crystal, symmetry, case, method, remark, result, experimental value
tetragonal thallium copper fluoride (Tl₃CuF₆), I4/mmm, -, r2SCAN+U, -, mean Bader charge on thallium atoms 1.05 e; mean Bader charge on copper atoms 1.41 e; mean Bader charge on fluorine atoms -0.76 e, -
hexagonal Zr₆NiBi₂ intermetallic, P6̄2m, -, HSE06, -, formation enthalpy -0.47 eV per atom, -
monoclinic strontium gallium niobium oxide (Sr₂GaNbO₆), C2/m, absolute temperature 300 K, r²SCAN, -, "single-grain lattice thermal conductivity κl (a axis, 100 nm grain) 3.6 W m⁻¹ K⁻¹; κL along b in a single 100 nm grain 3.9 W m⁻¹ K⁻¹; κL ∥ c (within one 100 nm grain) 4.0 W m⁻¹ K⁻¹", -
BaCoN3, C2/m, "(010) surface, ending in BaCoN3 over BaCoN3, from the bulk band edges", HSE06, -, E_vac − E_CBM 1.18 eV, -
orthorhombic tin nitride, Cmmm, -, r2SCAN+rVV10, -, magnetic moment 0.00 μB/atom, -
tetragonal tungsten germanide (W₅Ge₃), I4/mcm, (001)-plane biaxial strain: -1%, MACE-MPA-0 (machine-learned potential), -, total energy per atom referenced to zero strain 4.710 meV/atom; mean in-plane stress (negative in compression) -5.202 GPa, -
GeTe(112̄0) (R3m)/InP(100) (F4̄3m) heterojunction, -, -, r2SCAN+rVV10 with HSE06 band edges, -, valence-band offset (GeTe minus InP) 0.803 eV, -
rhombohedral CaLa₂Ir intermetallic, R3̄m, -, PBEsol, without LO-TO splitting, ω_max(Γ) 136 1/cm, -
Ca3YNi8, R3m, -, r²SCAN, -, magnetic moment 0.11 μB/atom, -
ScFeP, P-62m, -, r²SCAN, -, formation enthalpy -1.02 eV per atom, -
triclinic GeHTe, P1̄, -, r2SCAN+rVV10, -, mean energy of the filled tellurium 5s states measured from the valence band edge -11.13 eV; occupation n_5p per Te atom 4.1; mean energy of the filled tellurium 5p states measured from the valence band edge -2.68 eV, -
CaAlF5, Immm, -, r²SCAN, -, mean atomic volume 13.3 Å^3/atom, CaAlF5 (C2/c): volume 13.09 Å³/atom (diffraction)
MgAgAs-type ErPdSb, -, -, SCAN, -, a-axis length 6.462 angstrom, "a = 6.472 Å (single crystal, single-crystal X-ray diffraction)"
orthorhombic NaGa(TeO₃)₂, Pbca, -, r²SCAN, -, electron effective mass m* 0.64 m0, -
Cu3Ru4O12, Im-3, -, r²SCAN, -, bulk elastic modulus 241 GPa, -
monoclinic Cs₂Zn₂Si₈O₁₉, C2, -, r²SCAN, -, calculated band-gap energy 5.03 eV, -
orthorhombic Ta₂Nb₁₀RuAu₃ intermetallic, Pmmm, -, r²SCAN, -, mean Bader charge on tantalum atoms 0.54 e; mean Bader charge on niobium atoms 0.61 e; mean Bader charge on ruthenium atoms -1.70 e; mean Bader charge on gold atoms -1.82 e, -
ScCo2, P63/mmc, "(10-10) surface, 12.4 Å film", PBEsol, -, E_vac − EF 3.42 eV, -
NpF5, I4/m, -, r2SCAN+rVV10, -, conduction-band density-of-states effective mass 38 m0; effective conduction band density of states (300 K) 5.9e+21 cm⁻³; E(next same-spin CB) − E(lowest CB) 0.12 eV; mdh* 46 m0; NV (300 K) 7.8e+21 cm⁻³; separation of the two highest valence bands in the VBM spin channel 0.36 eV, -
rhombohedral cesium potassium indium bromide (CsK₂InBr₆), R3, -, r2SCAN + SOC, -, electronic band gap at the r2SCAN+SOC level 3.34 eV, -
Ca2SnN2, C2/m, -, LDA, doubtful: it includes the strain energy of another functional's geometry, formation enthalpy -0.88 eV per atom, -
trigonal sodium calcium samarium bromide (NaCaSmBr₆), P3̄1c, -, r2SCAN+rVV10 shifted to the HSE06 gap, 4f levels left out, absorption threshold for vertical transitions at α = 1 μm⁻¹ 5.39 eV; calculated offset of the absorption onset above the band gap 0.26 eV; absorption threshold for vertical transitions at α = 10 μm⁻¹ 5.54 eV; absorption coefficient at 589 nm from direct transitions 0.00 per μm; ideal PCE at 0.5 μm absorber thickness (direct transitions only) 0.0 %, -
tetragonal silver iron iodide (AgFeI₄), I4̄, -, B1WC, not the ground state, magnetic moment 0.83 μB/atom, -
Fr2ZnF5, P4/mmm, +2% uniaxial strain along [110], PBEsol, -, calculated band-gap energy 0.00 eV, -
amorphous Ga0.7La0.3O1.29N0.14 on GaN, -, -, r2SCAN with hybrid band edges, a learned potential made the glass, valence-band offset (GaN minus Ga₀.₇La₀.₃O₁.₂₉N₀.₁₄) 0.641 eV, -
rhombohedral magnesium boride (Mg₂B), R3̄m, -, r²SCAN, -, magnetic moment 0.00 μB/atom, -
monoclinic SrAu₂(SO₄)₄, C2/c, -, r²SCAN, -, avg. Bader vol. (Sr) 16.8 Å³; avg. Bader vol. (Au) 20.1 Å³; avg. Bader vol. (S) 3.6 Å³; avg. Bader vol. (O) 16.1 Å³, -
trigonal InGe₂SbTe₅, P3m1, -, r2SCAN+rVV10, -, Im ε_inter at ħω = 3 eV 23; Im ε_inter at ħω = 5 eV 4.7, -
rhombohedral Rh₃PO₇, R3m, -, TM, "doubtful: the average over energy may be far from the value at the Fermi level itself, and can even change the other way", DOS within ~0.4 eV of EF 0.496 states/eV per atom, -
"La₂O₂Se(0001) (P3̄m1)/GaAs(111)A (F4̄3m) stack, coincidence cell 2", -, -, r2SCAN+rVV10, -, work of separation (WoS) 1.19 J/m²; minimum interfacial distance 2.02 angstrom; interface dipole potential step ΔV -1.56 eV, -
trigonal LiZnInAsP, P3m1, -, r²SCAN, -, formation enthalpy -0.49 eV per atom, -
Y10Sn3Te3, P-62m, -, r2SCAN+rVV10, -, mean atomic volume 27.6 Å^3/atom, -